Computed values

MACE-MPA-0 (machine-learned potential) predicts that Ba4Ca2HfO8 in I4/mmm has an atomic volume of 19.6 Å3/atom.
r2SCAN+rVV10 predicts that NaTlBr4 in P2_12_12_1 has an atomic volume of 31.5 Å3/atom.
r2SCAN gives 8H-ZnS in P6_3mc (at 6 GPa) an atomic volume of 18.3 Å3/atom. In experiments on ZnS (8-layer polytype, P63mc) at ambient pressure, the volume is 19.71 Å³/atom (diffraction).
r2SCAN gives CoNiBeSi in P4mm an atomic volume of 9.7 Å3/atom.
r2SCAN+U predicts that Hg2Ni3TeO8 in R-3m has an atomic volume of 12.5 Å3/atom.
r2SCAN gives Sn2Ge3Se6 in C2 an atomic volume of 25.5 Å3/atom.
r2SCAN gives Cu6Au5Zn in Immm an atomic volume of 14.2 Å3/atom.
PBEsol gives ordered Ba0.5Sr0.5Mg0.5Zn0.5Si in Pm (2 + 2 superlattice) an atomic volume of 24.9 Å3/atom.
r2SCAN gives Ta6C5 in C2/m an atomic volume of 12.0 Å3/atom.
r2SCAN gives NaBaAgPbSe4 in I-4 an atomic volume of 29.9 Å3/atom.
PET-OMAD-S (machine-learned potential) gives ordered CdSnS1.5Se0.5 in R3m an atomic volume of 22.2 Å3/atom.
r2SCAN+rVV10 gives YMnTe3 in P2_1/m an atomic volume of 28.2 Å3/atom.
r2SCAN gives CuAu-ordered GaAlAs2 in P-4m2 (at 2 GPa) an atomic volume of 22.2 Å3/atom.
PBEsol predicts that Sr3N2 in C2/m (+3% uniaxial strain along [100]) has an atomic volume of 21.0 Å3/atom.
r2SCAN gives WRhB in Cmcm an atomic volume of 11.6 Å3/atom.
PET-MAD-S 1.6 (machine-learned potential) predicts that MgAgF4 in I4/mcm has an atomic volume of 11.6 Å3/atom.
r2SCAN+rVV10 predicts that Nb3IBr7 in P3m1 has an atomic volume of 27.7 Å3/atom.
r2SCAN+D3(BJ) predicts that C7H4BrNO in P2_1 has an atomic volume of 11.5 Å3/atom. In experiments on it, the volume is 11.71 Å³/atom (100 K, diffraction).
r2SCAN gives YMn2Al5 in I4/mmm an atomic volume of 16.6 Å3/atom.
r2SCAN predicts that Zr3SiN2 in P6_3/mmc has an atomic volume of 14.3 Å3/atom.
HSE06 gives Sc2SbBi in P6_3/mmc an atomic volume of 26.3 Å3/atom.
r2SCAN gives LiCd2IO6 in R-3 an atomic volume of 11.6 Å3/atom.
r2SCAN gives Y2Rh4Sn3 in Cmce an atomic volume of 19.5 Å3/atom.
SevenNet-l3i5 (machine-learned potential) gives AgCO3 in R-3c an atomic volume of 12.2 Å3/atom.